First-principles data

Zn3V2O8 (space group R-3m) | r2SCAN | shear modulus G: 53 GPa | modulus of elasticity: 141 GPa
R-3m RbSmSe2(10-14) on C2/c SrGa4O7(001) | r2SCAN+rVV10 | interface separation energy: 0.85 J/m^2 | d_min (film–substrate): 2.24 Å | interface dipole potential: -0.83 eV
Fe3Sm4B6 (space group C2/m) | r2SCAN | compression modulus: 95 GPa
MoNb3Ta (space group P-1) | r2SCAN | heat of formation: -0.07 eV per atom
PtKRbSe2 (space group Imm2) | r2SCAN+rVV10 | average Bader volume of Rb: 26.4 Å^3 | average Bader volume of K: 21.8 Å^3 | average Bader volume of Pt: 25.8 Å^3 | average Bader volume of Se: 32.1 Å^3
ordered Cs0.5Na0.5LuTe2 (space group R-3m) | HSE06 | theoretical band-gap energy: 1.89 eV
LiCm5S8 (space group I-4) | HSE06 | theoretical band-gap energy: 2.44 eV
PuAgRbS3 (space group Cmcm) | r2SCAN+rVV10 | magnitude of the Pu spin magnetic moment with spin-orbit coupling: 3.90 μ_B
InBiO3 (space group R3c) | PBEsol | mean high-frequency relative permittivity: 6.066 | directionally averaged long-wavelength refractive index: 2.463 | Δn (n_e − n_o): -0.104
AuAsO4 (space group C2/c), Cr on As's site, in equilibrium with the phases into which the crystal would decompose | r2SCAN with HSE06 band edges | defect formation energy of the -1 charge state for E_F at the valence band edge: 3.75 eV
Y8SiAs4S3 (space group R-3m), neutral Ne interstitial, 32-atom cell, from the pure elements | PBEsol | defect formation energy: 2.92 eV
Al2VTi3C2 (space group P3m1) | r2SCAN | 3d orbital population per Ti atom (occupied states): 2.8 | centroid of the occupied Ti 3d PDOS (E_F = 0): -2.27 eV | 3d orbital population per V atom (occupied states): 3.8 | centroid of the occupied V 3d PDOS (E_F = 0): -2.33 eV | 3p orbital population per Al atom (occupied states): 2.3 | centroid of the occupied Al 3p PDOS (E_F = 0): -2.74 eV
Ge28Sb13Se6Te53 glass | r2SCAN+rVV10 (remark: a learned potential made the glass) | mass density (ρ): 5.511 g/cc | modulus of elasticity: 24.322 GPa | average coordination number: 2.774 | mean bond distance: 2.734 Å | energy of formation: 0.011 eV per atom
Nb3CaO8 (space group Cm) | r2SCAN | shear modulus G: 38 GPa
BiZnSrNa (space group F-43m), at the lattice parameters of NaSrHgBi | SevenNet-0 (machine-learned potential) | min. optical phonon freq. at Γ (imag. as negative): 46.42 1/cm
Ag2Mn(BO3)2 (space group R-3) | r2SCAN+U | E(VB) − E(VB−1) in the spin channel of the valence-band maximum: 0.00 eV
NiTlRbBr6 (space group P312) | r2SCAN+U+rVV10 | m_e* in the ab plane: 0.87 m₀ | conduction-band effective mass along c: 1.1 m₀
MoO3 (space group P6/mmm) | TM | electronic DOS in a window of about ±0.2 eV centered on the Fermi energy: 0.173 states/eV per atom | mean magnitude of the group velocity on the Fermi surface: 6.154 10⁵ m/s
γ′-Co3Ti, (110) plane strained biaxially by +2.4% | MEAM (force field) | volume per atom: 12.1 Å^3/atom; vs experiment: unstrained Co3Ti (Pm-3m): volume 11.38 Å³/atom (diffraction)
MnSnCl4 (space group Pmn21) | r2SCAN+U+rVV10 shifted to the HSE06 gap | n_∞: 1.99 | electronic dielectric constant: 3.96 | refractive index at a wavelength of 589 nm: 2.06 | birefringence in the long-wavelength limit: 0.075 | birefringence (λ = 589 nm): 0.078 | reciprocal dispersive power: 21
Co2ZrMg (space group Fm-3m), (110) facet, 6.5 Å thick film | PBEsol | surface energy per unit area: 2.02 J/m^2
Ti3Nb2 (space group I4/mmm) | r2SCAN | Ti-3d N(E_F) per eV per Ti atom: 1.07 | Nb-4d N(E_F) per eV per Nb atom: 0.92
YLa5As6 (space group C2/m), (010) facet, 12.8 Å thick film | HSE06 | E_vac − E_VBM: 3.45 eV
Fe2O(SO4)2·7H2O (space group P-1) | r2SCAN+U+rVV10 | effective valence band density of states (300 K): 2.7e+20 cm^-3 | E(VB) − E(VB−1) in the spin channel of the valence-band maximum: 0.01 eV | energy offset to the valence-band maximum of the other spin channel: 0.11 eV